DFT results

[r2SCAN] Ta3Ga (Cmcm): imaginary part of the interband dielectric function at 0.5 eV = 71, imaginary part of the interband dielectric function at 0.75 eV = 52, imaginary part of the interband dielectric function at 1 eV = 45, imaginary part of the interband dielectric function at 1.25 eV = 38, imaginary part of the interband dielectric function at 1.5 eV = 31, imaginary part of the interband dielectric function at 2 eV = 27
[r²SCAN+D3(BJ)-ATM] spinel ZnGa2O4: lowest q = 0 optical phonon frequency ν_opt (minus sign if imaginary) = 133.9 cm^-1, direction-averaged optical dielectric constant = 3.835, directionally averaged long-wavelength refractive index = 1.958, Δn (ne − no) = 0.000; vs experiment: electronic permittivity 3.78 (single crystal, infrared ellipsometry), refractive index 1.948 (spinel, single crystal, at 600 nm, ellipsometry)
[HSE06] low quartz (SiO2), hydrogen interstitial paired with a magnesium-on-silicon substitution: magnetic moment (q = 0) = 1 μB, magnetic moment (q = -1) = 0 μB
[r2SCAN] W3B2 (Immm, no. 71): density of states at the Fermi level = 0.36 per eV per atom
[r2SCAN] ScMg14Zn (P4/mmm, no. 123): rigidity modulus = 18.1 GPa, elastic modulus (E) = 47.5 GPa, Poisson ratio = 0.31, crystal density = 2.13 g/cc, bulk modulus under hydrostatic loading = 41.8 GPa, universal anisotropy index (5G_V/GR + KV/KR − 6) = 8.0
[PBEsol] Sn4PbMgSe6 (C2/m): enthalpy of formation = -0.6 eV per atom
[r²SCAN+rVV10 shifted to the HSE06 gap] Cs2CuSbCl6 (Fm-3m, no. 225): coefficient of direct absorption for 589 nm light = 0.00 per μm, ideal solar conversion efficiency of a 0.5 micron thick PV cell without phonon-assisted absorption = 3.4 %
[r2SCAN] TiFeRuGe (F-43m, no. 216), neutral ruthenium vacancy defect, Ru-rich growth conditions: unrelaxed E_form = 1.68 eV, ΔM_tot = 0.0 μB